Simulation summary

[DFT (r2SCAN)] lanthanum yttrium indium carbide LaY2InC (No. 123): nearest-neighbour Y–C distance = 2.48 Å, nearest-neighbour La–C distance = 2.60 Å, nearest-neighbour La–In distance = 3.51 Å
[DFT (r2SCAN)] ScNbB3 (Cmcm): number of 3d electrons per scandium atom in filled states = 1.9, normalized first moment of the occupied Sc 3d projected density of states about EF = -2.71 eV, number of 4d electrons per niobium atom in filled states = 4.0, normalized first moment of the occupied Nb 4d projected density of states about EF = -2.65 eV, number of 2p electrons per boron atom in filled states = 2.5, normalized first moment of the occupied B 2p projected density of states about EF = -3.79 eV
[r2SCAN+rVV10] Cu2HgSnSe4 (Pmn21), at 300 K: κL along a in a single 100 nm grain = 1.2 W/(m·K), intragrain lattice thermal conductivity along b for a grain size of 100 nm = 0.80 W/(m·K), intragrain lattice thermal conductivity along c for a grain size of 100 nm = 1.0 W/(m·K)
[r2SCAN+rVV10] CrMo2Te6 (C2/m): ωp = 2.02 eV, √⟨v_F²⟩ = 3.63 ×10⁵ m/s, interconnect figure of merit ρλ = 46.5 ×10⁻¹⁶ Ω m², smallest intraband plasma frequency = 1.61 eV, largest intraband plasma frequency = 2.50 eV, electrical resistivity times electron mean free path (ρ·λ) for transport along the best axis = 31.2 ×10⁻¹⁶ Ω m²
[MN15-L] hcp copper: DOS near EF (about ±0.2 eV) = 0.302 states/eV per atom, ⟨vF⟩ = 10.57 10⁵ m/s
[r2SCAN+U] olivine manganese orthogermanate: magnetic moment = 0.0 μB per atom
[r2SCAN+rVV10] NbSb2(10-1)/cubic ZrO2(111) stack: d_min (film–substrate) = 2.16 Å, interface dipole potential = 0.49 eV
[DFT (r2SCAN)] potassium hafnium telluride KHf3Te6 (No. 12): density = 6.02 g cm⁻³, energy above the convex hull of competing phases = -11 meV atom⁻¹, atomisation energy per atom = 4.43 eV atom⁻¹, electronic density of states at the Fermi level N(EF) = 0.35 per eV per atom
[BLYP] B5PN2Sb2 (No. 44): DOS near EF (about ±0.2 eV) = 0.057 states/eV per atom
[r2SCAN+rVV10 with HSE06 band edges] Zn2P2S6 (zinc phosphorus trisulfide) (No. 12), H in an interstitial position, in the growth environment that most promotes this defect: defect formation energy with EF halfway between the VBM and CBM = 1.61 eV
[DFT (r2SCAN)] WC-type tantalum nitride, temperature: 300 K (remark: metallic, and in good metals electrons carry most of the heat; the lattice part leaves out scattering by electrons, so may be too high): phonon thermal conductivity along the a axis = 1100 W/(m·K), b-axis lattice thermal conductivity = 1100 W/(m·K), c-axis phonon thermal conductivity kph = 840 W/(m·K); vs observed: thermal conductivity 1105 W/(m K) (along a, the total, of which electrons carry little, at room temperature, by time-domain thermoreflectance, on a single crystal), thermal conductivity 928 W/(m K) (along c, the total, of which electrons carry little, at room temperature, by time-domain thermoreflectance, on a single crystal)
[TM] hafnium tantalum nitride Hf3TaN (No. 221): V/N = 17 Å3/atom
[hybrid DFT (HSE06)] Mn2CuP2N5 (No. 36): computed smallest direct gap = 3.84 eV
[PET-MAD-S 1.6 (machine-learned potential)] RbKNaAs (P63mc): ΔHf = -0.5 eV atom⁻¹
[r2SCAN+U] barium hafnium molybdenum oxide Ba3Hf2MoO9 (No. 12): C44 = 112 GPa, C55 = 112 GPa, C66 = 94.5 GPa, C15 = -13.6 GPa, C25 = 14.9 GPa, C35 = 10.4 GPa
[r2SCAN+rVV10] monolayer Bi2Te3 on As(0001): unrelaxed work of separation W_sep = 0.258 J m-2, monolayer–substrate separation = 3.33 Å, WF of the contact = 4.480 eV, VL shift on addition of the two-dimensional layer = -0.052 eV
[DFT (r2SCAN)] intermetallic HfMn (No. 221): reflectance (λ = 450 nm) = 36 %, reflectance (λ = 550 nm) = 31 %, reflectance (λ = 633 nm) = 37 %, reflectance (λ = 650 nm) = 41 %
[hybrid DFT (HSE06)] hematite (ferric oxide): unit-cell edge length a = 5.028 Å, c lattice constant = 13.750 Å; vs observed: a = 5.04, c = 13.76 Å (hematite)
[r2SCAN with spin–orbit coupling] Ta2Ni3S8 (Pbam), electrons (remark: The undoped crystal's own electrons and holes change the coefficient by 10 μV/K or more up to 10¹⁸ per cm³ at 600 K and up to 10¹⁹ at 900 K, and the second set's often at heavier doping and lower temperature too. Those values hang on the gap, and on giving electrons and holes the same relaxation time. r2SCAN usually makes a gap too narrow): Seebeck coefficient S at T = 600 K and doping concentration 1e+18 cm⁻³ = -610 μV/K, Seebeck coefficient S at T = 600 K and doping concentration 1e+19 cm⁻³ = -480 μV/K, Seebeck coefficient S at T = 600 K and doping concentration 1e+20 cm⁻³ = -286 μV/K, Seebeck coefficient S at T = 600 K and doping concentration 1e+21 cm⁻³ = -105 μV/K
[hybrid DFT (HSE06)] Ga4CdAs4S (No. 160), As antisite on the S site: acceptor level (−1/0) above Ev = 0.04 eV, acceptor level (−1/0) below Ec = 1.20 eV
[r2SCAN with HSE06 band edges] lanthanum magnesium nickel oxide La2MgNiO6 (No. 148), Ni vacancy defect (remark: further charges may be stable): zero-phonon energy for electron capture at a centre of charge -1 = 1.36 eV, relaxation energy E_rel (electron capture, initial charge -1) = 0.58 eV, mean energy of the phonons coupled to electron capture by a center of charge -1 = 44 meV, Huang–Rhys factor S (lower bound, electron capture, q = -1) = 13.1, classical nonradiative multiphonon (NMP) barrier for electron capture in charge state -1 = 0.26 eV, vertical emission energy for radiative electron capture by the -1 state = 0.78 eV
[DFT (r2SCAN)] Sc6TeO12 (No. 148): ΔHf = -3.3 eV atom⁻¹
[DFT (r2SCAN)] YNb2Ga4 (I4/mmm): reflectance (λ = 450 nm) = 47 %, reflectance (λ = 550 nm) = 48 %, reflectance (λ = 633 nm) = 46 %, reflectance (λ = 650 nm) = 46 %
[r2SCAN with hybrid band edges] interface between AlNdO3 and GaN (remark: a learned potential made the glass; 4f levels left out): valence-edge offset (hole barrier) = 0.85 eV
[r2SCAN+rVV10] TbAs(100)/SmSF(001) stack (remark: this method failed a lab check: work of separation): interfacial work of separation = 0.45 J m-2
[hybrid DFT (HSE06)] GaIn3P2Sb2 (No. 12): computed band gap Eg = 0.0 eV
[DFT (r2SCAN)] strontium aluminum carbide SrAl2C2 (No. 164): ΔHf = -0.2 eV atom⁻¹
[HLE17] C7H8O2Te (No. 2) (remark: doubtful): directionally averaged hole effective mass (harmonic mean) = 2.769 m₀
[r2SCAN+U and HSE06] NiSiO3 (nickel metasilicate) (No. 15): high-frequency dielectric constant ε∞ = 3.12, lattice contribution to the permittivity ε_latt = 3.70, refractive index = 1.77, n_max − n_min = 0.046, reflectance R (hν < Eg) = 0.077, electronic polarizability αe = 5.31 Å³ per formula unit
[DFT (r2SCAN)] intermetallic V6Cu3Ag (No. 38), (100) biaxial strain, ε = +2%: distance from Ag to its farthest first-shell neighbor = 3.048 Å, lattice strain perpendicular to the (100) planes = -1.631 %
[DFT (r2SCAN)] niobium titanium molybdenum carbide Nb2TiMoC4 (No. 119): DOS near EF (about ±0.2 eV) = 0.395 states/eV per atom
[DFT (r2SCAN)] iron nickel phosphide Fe3NiP2 (No. 26): V/N = 11 Å3/atom